{"compound": "CsAgHfTe2Se", "space_group": "P21/m", "method": "r²SCAN+rVV10", "ΔHf [eV/atom]": -1.08}
{"compound": "Y3Sc4Pd4", "space_group": "Immm", "method": "DFT (r2SCAN)", "average net Bader charge per Y atom [e]": 1.54, "average net Bader charge per Sc atom [e]": 1.34, "average net Bader charge per Pd atom [e]": -2.50}
{"compound": "Nb4AuC2Sb", "space_group": "P-6m2", "method": "DFT (r2SCAN)", "number of electrons in occupied 5s states per Sb atom": 1.5, "occupied Sb 5s band centre relative to EF [eV]": -10.31, "number of electrons in occupied 5p states per Sb atom": 3.4, "occupied Sb 5p band centre relative to EF [eV]": -4.07}
{"compound": "Ba8Zn7Tc(CO3)8F16", "space_group": "P-6", "method": "PBE0", "remark": "the magnetic order is undecided", "magnetic moment per atom [Bohr magnetons per atom]": 0.05}
{"compound": "Pt6AuSb", "space_group": "Fm-3m", "method": "r²SCAN+D3(BJ)", "cell volume per atom [A^3/atom]": 15.9}
{"compound": "La3Ni2Zn2", "space_group": "C2/m", "method": "DFT (r2SCAN)", "real part of the dielectric constant at a wavelength of 633 nm": -6.4, "imaginary part of the dielectric function at 633 nm": 17}
{"compound": "Sr4N2Se", "space_group": "Cmcm", "method": "r²SCAN shifted to the HSE06 gap", "computed offset of the absorption onset above the band gap [eV]": 0.36, "absorption threshold for vertical transitions at α = 10 μm⁻¹ [eV]": 2.12, "linear absorption coefficient (direct transitions, 589 nm) [per μm]": 9.5, "theoretical maximum power conversion efficiency of a 0.5 μm thick solar cell from direct absorption [%]": 22.1}
{"compound": "HgCd3Se4", "space_group": "I-42m", "method": "r²SCAN+rVV10", "cell volume per atom [A^3/atom]": 28.5}
{"compound": "Mn5In", "space_group": "Cmmm", "method": "r²SCAN+SOC", "remark": "doubtful", "magnetic moment per atom [Bohr magnetons per atom]": 0.52}
{"compound": "La4Ni3Rh", "space_group": "Pmm2", "method": "DFT (r2SCAN)", "magnetic moment per atom [Bohr magnetons per atom]": 0.00}
{"compound": "Zr4Al3", "space_group": "P6/mmm", "method": "DFT (r2SCAN)", "vibrational Helmholtz energy A_vib at 50 K [meV/atom]": 37, "vibrational Helmholtz energy A_vib at 100 K [meV/atom]": 35, "vibrational Helmholtz energy A_vib at 200 K [meV/atom]": 21, "vibrational Helmholtz energy A_vib at 298 K [meV/atom]": -4, "vibrational Helmholtz energy A_vib at 600 K [meV/atom]": -121, "vibrational Helmholtz energy A_vib at 1000 K [meV/atom]": -336}
{"compound": "Gd2MnN3", "space_group": "Immm", "method": "DFT (r2SCAN)", "maximum local magnetic moment [μ_B]": 6.86, "spontaneous magnetization [T]": 0.00, "energetic preference for ferromagnetism over the lowest-lying alternative ordering [meV per magnetic atom]": -83}
{"compound": "CaMg5Bi4", "space_group": "P-3m1", "method": "r²SCAN + SOC", "remark": "The undoped crystal's own electrons and holes change the coefficient by 10 μV/K or more up to 10¹⁹ per cm³ at 300 K, up to 10²⁰ at 600 K and up to 10²⁰ at 900 K, and the second set's often at heavier doping and lower temperature too. Those values, of which some even have their sign reversed, hang on the gap, and on giving electrons and holes the same relaxation time. r2SCAN usually makes a gap too narrow. HSE06 gives these bands no gap", "intrinsic Seebeck coefficient along the a axis at 300 K [uV/K]": -209, "intrinsic Seebeck coefficient along the a axis at 600 K [uV/K]": -161, "intrinsic Seebeck coefficient along the a axis at 900 K [uV/K]": -135, "Seebeck tensor component Scc at 300 K without doping [uV/K]": 99, "Seebeck tensor component Scc at 600 K without doping [uV/K]": 81}
{"compound": "Zn(0001) on Si-ended La2SiO5(010) (X1 oxyorthosilicate structure)", "method": "r²SCAN+rVV10", "remark": "this method failed a lab check: a work of adhesion's change between two substrates", "work of separation (WoS) [J/m^2]": 0.59, "work of adhesion Wad (at most 2γ_metal) [J/m^2]": 0.59, "angle of contact [degrees]": 89}
{"compound": "CrOF", "space_group": "Cmcm", "method": "hybrid DFT (HSE06)", "computed smallest direct gap [eV]": 4.10}
{"compound": "TlCr3V2S8", "space_group": "Cm", "method": "DFT (r2SCAN)", "nearest-neighbour V–S distance [Å]": 2.33, "nearest-neighbour Cr–S distance [Å]": 2.35, "nearest-neighbour Tl–S distance [Å]": 3.26}
{"compound": "Mg2ZrO4", "space_group": "C2/m", "method": "DFT (r2SCAN)", "1D u_rms(Mg) at 0 K [Å]": 0.049, "1D u_rms(Zr) at 0 K [Å]": 0.034, "1D u_rms(O) at 0 K [Å]": 0.055}
{"compound": "Cs2Sn2Cl5I", "space_group": "Amm2", "system": "-1% (001) biaxial strain", "method": "hybrid DFT (HSE06)", "computed smallest direct gap [eV]": 1.887, "elastic strain energy [meV/atom]": 1.152, "half-trace of the in-plane stress tensor (compression negative) [GPa]": -0.494}
{"compound": "CsPHS3", "space_group": "Cm", "method": "r²SCAN+rVV10 shifted to the HSE06 gap", "refractive index extrapolated to infinite wavelength": 2.06, "electronic contribution to the dielectric constant": 4.26, "optical constant n at 589 nm": 2.14, "double refraction at long wavelengths": 0.090, "birefringence value (Δn) at λ = 589 nm": 0.104, "Vd": 20}
{"compound": "NaAgZnF4", "space_group": "Imma", "system": "interstitial F", "method": "hybrid DFT (HSE06)", "acceptor ionization energy (−1/0) [eV]": 1.66, "(−1/0) CTL below the CBM [eV]": 2.11}
{"compound": "Cu6CdAl8ThO24", "space_group": "Pm-3", "system": "(210) surface", "method": "DFT (r2SCAN)", "remark": "may be polar", "γ_surf [J/m^2]": 1.88}
{"compound": "Ba3Fe2NpO9", "space_group": "P-3m1", "method": "r²SCAN+U", "CBM effective mass [m0]": 34.00}
{"compound": "NaCaOsSiO6", "space_group": "P21", "method": "hybrid DFT (HSE06)", "computed smallest direct gap [eV]": 2.12, "calculated density [g/cm3]": 6.28, "energy above the convex hull of competing phases [meV/atom]": 147}
{"compound": "CoPd", "space_group": "P4/nmm", "method": "DFT (LDA)", "magnetic moment per atom [Bohr magnetons per atom]": 1.01, "experiment": "CoPd (alloy, Fm-3m): saturation moment per atom = 1.165 μB (magnetic induction)"}